First-principles data

Crystal  Symmetry  Case  Functional  Remark  Result  lab value
SnBF4  P21/c, no. 14  -  r²SCAN  -  ε″ (interband, 0.5 eV) 10; ε″ (interband, 0.75 eV) 7.3; ε″ (interband, 1 eV) 6.6; ε″ (interband, 1.25 eV) 5.6; ε″ (interband, 1.5 eV) 5.5; ε″ (interband, 2 eV) 9.6  -
K2Mg5Sn3  I4/mmm, no. 139  -  r²SCAN  -  ε″ (interband, 0.5 eV) 6.3; ε″ (interband, 0.75 eV) 3.3; ε″ (interband, 1 eV) 6.3; ε″ (interband, 1.25 eV) 5.6; ε″ (interband, 1.5 eV) 12; ε″ (interband, 2 eV) 24  -
Sr2CrNbO6  C2/m  -  HSE06  -  theoretical minimum direct band gap 3.71 eV  -
CaCo5Ge3  Cmcm  -  HSE06  -  theoretical bandgap 0.00 eV  -
F-43m GaSb(110) on Pna21 BiInO3(010)  -  -  r²SCAN+rVV10 with HSE06 band edges  -  ΔEv (GaSb relative to BiInO3) 2.63 eV; ΔEc (GaSb relative to BiInO3) -0.591 eV  -
GdAg8Hg15ZnB7Se32  P2, no. 3  -  r²SCAN+rVV10  -  formation enthalpy -0.24 eV per atom  -
Rb4Ge(P2S6)2  C2/c, no. 15  after r2SCAN+rVV10 structural relaxation  mTASK  -  theoretical minimum direct band gap 3.27 eV  -
Cs2CaSnBr6  Fm-3m, no. 225  -  r²SCAN + spin-orbit coupling  -  magnitude of the valence-band spin splitting 0.00 meV; k-linear spin-splitting coefficient of the valence band 0.00 eV Å; spin splitting of the conduction band 0.00 meV; k-linear conduction-band spin-splitting coefficient 0.00 eV Å  -
Y3Ni4B4C3  I4/mmm, no. 139  -  r²SCAN  -  ε″ (interband, 0.5 eV) 31; ε″ (interband, 0.75 eV) 21; ε″ (interband, 1 eV) 18; ε″ (interband, 1.25 eV) 18; ε″ (interband, 1.5 eV) 18; ε″ (interband, 2 eV) 21  -
NaUO2(BO3)  Pbcm, no. 57  (010) slab, top layer O, then U  r²SCAN  -  filled surface-state level above Ev 0.28 eV; tensile surface stress τ averaged over in-plane directions 1.4 N/m  -
CdCl2-type cobalt dichloride  -  2D sheet, 2L  rev-vdW-DF2  -  cleavage energy Ecl 0.24 J/m²  -
Ba3Sc2MoO9  P-3m1  -  r²SCAN  -  avg. Bader vol. (Ba) 21.8 Å3; avg. Bader vol. (Sc) 8.3 Å3; avg. Bader vol. (Mo) 8.3 Å3; avg. Bader vol. (O) 13.2 Å3  -
Sr3Ga3TaSi2O14  P321  at 600 K  r²SCAN  -  phonon frequency at 50% of cumulative κ_lat (grain size 100 nm) 55 1/cm; phonon frequency at 90% of cumulative κ_lat (grain size 100 nm) 315 1/cm  -
Ba3OS2  P-3m1, no. 164  -  r²SCAN+rVV10 and r²SCAN  -  Frohlich constant for electrons 2.60; electron polaron binding energy Ep 95 meV; polaronic electron mass 0.84 m_0; Fröhlich α (holes) 3.63; polaron binding energy for holes 134 meV; polaronic hole mass 2.4 m_0  -
CuMgAs  P63mc, no. 186  -  PET-MAD-S 1.6 (machine-learned potential)  -  volume 19.5 Å^3/atom  CuMgAs (P4/nmm): volume 16.31 Å³/atom (diffraction)
W2Mo6Cr  P-3m1, no. 164  -  r²SCAN  -  bare plasma frequency ωpl 4.60 eV; rms Fermi velocity ⟨v_F²⟩^(1/2) 4.83 ×10⁵ m/s; ρ0λ product 12.4 ×10⁻¹⁶ Ω m²; ωp,min 4.38 eV; highest plasma frequency ωp in any direction 5.00 eV; product of resistivity and electron mean free path along the most favourable axis 10.7 ×10⁻¹⁶ Ω m²  -
Ag3Sc3ZrS8  R-3m, no. 166  n-type carriers  HSE06 + spin-orbit coupling  -  thermoelectric power at 900 K and a carrier density of 1e+18 cm⁻³ -785 μV/K; thermoelectric power at 900 K and a carrier density of 1e+19 cm⁻³ -586 μV/K; thermoelectric power at 900 K and a carrier density of 1e+20 cm⁻³ -389 μV/K; thermoelectric power at 900 K and a carrier density of 1e+21 cm⁻³ -200 μV/K  -
SrSnTc2O6  R3, no. 146  -  HSE06  -  volume 12.4 Å^3/atom  -
Ba2FeCl6  P21/c, no. 14  -  HSE06  -  theoretical bandgap 3.96 eV  -
La2TiRh3As4  P-4m2, no. 115  -  r²SCAN  -  compression modulus 128 GPa  -
SmNiC2  Amm2, no. 38  -  r²SCAN  -  shear modulus G 99 GPa; E 246 GPa  -
K2AgCoF6  Immm  -  HSE06  -  theoretical minimum direct band gap 2.05 eV  -
SrMoC  Cmm2  -  r²SCAN  the magnetic order is undecided  largest atom-resolved magnetic moment 0.05 μ_B; saturation magnetic polarisation Js 0.00 T; absolute value of the spin polarization at EF 6 %  -
Ca2Pd3Si5  Ibam  -  r²SCAN  -  bare plasma frequency ωpl 3.51 eV; rms Fermi velocity ⟨v_F²⟩^(1/2) 5.16 ×10⁵ m/s; ρ0λ product 22.2 ×10⁻¹⁶ Ω m²; ωp,min 2.96 eV; highest plasma frequency ωp in any direction 3.76 eV; product of resistivity and electron mean free path along the most favourable axis 19.6 ×10⁻¹⁶ Ω m²  -
K2EuP4O12  I-4, no. 82  -  r²SCAN  -  electric field gradient Vzz at K -2.18 ×10²¹ V/m²; asymmetry parameter of the electric field gradient at K 0.16; K quadrupolar coupling magnitude 3.18 MHz; maximum potassium nuclear quadrupole resonance (NQR) frequency 1.60 MHz; electric field gradient Vzz at Eu 0.60 ×10²¹ V/m²; asymmetry parameter of the electric field gradient at Eu 0.00  -
C5H4N2O5Pb (011)  P21/c, no. 14  top layer HO, then CN (out of C2H5ON2), CH5ON (out of C2H5ON2) and C  r²SCAN+rVV10  -  γ_surf 0.35 J/m²  -
NbSiSb  P4/nmm, no. 129  V_Si× defect, Si-rich limit  r²SCAN  -  energy of formation with atoms fixed at their unrelaxed positions 2.71 eV; change in total magnetization 0.0 μ_B  -
a-Al0.73Si0.22Ba0.05O1.59  -  -  r²SCAN+rVV10  a learned potential made the glass  vibrational specific heat (harmonic, T = 100 K) 0.230 J/g·K; vibrational specific heat (harmonic, T = 150 K) 0.380 J/g·K; vibrational specific heat (harmonic, T = 200 K) 0.511 J/g·K; vibrational specific heat (harmonic, T = 250 K) 0.619 J/g·K; vibrational specific heat (harmonic, T = 300 K) 0.706 J/g·K; vibrational specific heat (harmonic, T = 400 K) 0.830 J/g·K  -
CeCu3Mn4O12  Im-3, no. 204  -  r²SCAN+U  -  unscreened Drude plasma energy 2.49 eV; solar absorptance of an opaque sample 71 %; luminous transmittance T_lum for a 10 nm thin film 60 %; average imaginary part of the interband relative permittivity (800–2500 nm) 5.8  -
Ba2PdPt3Ga4  P-4m2, no. 115  -  r²SCAN  -  λ_dip (reflectance) 420 nm; reflectance R(λ_dip) 38 %  -
magnesium monoxide  -  B_Mg-Al_Mg associate  HSE06  Al_Mg–B_Mg(-1) has rearranged away from the named sites; Al_Mg–B_Mg can rearrange into a lower defect  metastable E(-1/0) - E_VBM 5.75 eV; metastable E_CBM - E(-1/0) 0.79 eV; metastable E(-2/-1) - E_VBM 6.35 eV; metastable E_CBM - E(-2/-1) 0.19 eV  -
CdZnTeSe  I212121, no. 24  -  HSE06  -  theoretical minimum direct band gap 1.64 eV; theoretical fundamental gap including spin–orbit effects 1.39 eV; theoretical smallest direct gap including spin–orbit coupling (SOC) 1.39 eV  -